## Zr5Ga3 (Mn5Si3 type, P63/mcm, Z = 2)
Experimental results
cell volume: 324.3 Å³

## BaMnSbF (tetragonal ZrCuSiAs-type, P4/nmm, 8 atoms per cell, 4 K, neutron powder diffraction)
Experimental results
cell volume: 195 Å³

## CoSe2 (cP12, Pa-3, Z = 4)
Experimental results
cell volume: 201.2 Å³

## K2SiF6 (Fm-3m, Z = 4, powder, Debye-Scherrer X-ray diffraction)
Experimental results
cell volume: 537.4 Å³

## K2GaB5H8O14 (C2221, Z = 4, 291 K, diffraction)
Experimental results
cell volume: 1346 Å³

## AgMo3P2O14 (P21/m, Z = 2, diffraction)
Experimental results
cell volume: 512.3 Å³

## LuSF (R-3m, hexagonal axes, 18 atoms per cell, diffraction)
Experimental results
cell volume: 336.9 Å³